{"compound": "BaPdSi(1 1 1)", "space_group": "P213", "system": "Ba-terminated, with Pd beneath", "method": "r2SCAN meta-GGA", "workfunction [eV]": 2.95}
{"compound": "V7Ge(1 1 0)", "space_group": "Pm-3", "system": "VGe-terminated, with 2 V beneath", "method": "r2SCAN meta-GGA", "workfunction [eV]": 4.01}
{"compound": "Ca4IrGa3", "space_group": "Pmm2", "system": "(001) surface, ending in Ca over Ga and Ir", "method": "r2SCAN meta-GGA", "workfunction [eV]": 2.19}
{"compound": "CsUZrTe5(0 1 1)", "space_group": "Pmma", "system": "Te-terminated, with U beneath", "method": "r²SCAN+rVV10", "workfunction [eV]": 4.35}
{"compound": "CaGa3Al(1 0 0)", "space_group": "I4mm", "system": "t_film = 13.0 Å", "method": "OFR2", "workfunction [eV]": 3.88}
{"compound": "double hexagonal close-packed La(10-11)", "method": "r²SCAN+rVV10", "workfunction [eV]": 3.12, "measured": "La (P63/mmc): work function = 3.5 eV (photoelectric measurement)"}
{"compound": "Sc3CoIn2(0 0 1)", "space_group": "P4/mmm", "system": "Sc-terminated, with Co beneath", "method": "r2SCAN meta-GGA", "workfunction [eV]": 3.35}
{"compound": "YFe4Al8(1 1 0)", "space_group": "I4/mmm", "system": "terminated by 2 Fe, with 2 Al beneath", "method": "r2SCAN meta-GGA", "workfunction [eV]": 4.04}
{"compound": "WRh3", "space_group": "P63/mmc", "system": "(10-10) surface, ending in 2 Rh over WRh", "method": "r2SCAN meta-GGA", "workfunction [eV]": 4.85}
{"compound": "DyNiGa2(0 0 1)", "space_group": "Cmcm", "system": "Ga-terminated, with DyNi beneath", "method": "r2SCAN meta-GGA", "workfunction [eV]": 4.26}
{"compound": "SrIr4B4(3 1 0)", "space_group": "P42/n", "method": "r2SCAN meta-GGA", "workfunction [eV]": 4.37}
{"compound": "Mn2CoSn3", "space_group": "Cmmm", "system": "(110) surface", "method": "r2SCAN meta-GGA", "workfunction [eV]": 4.33}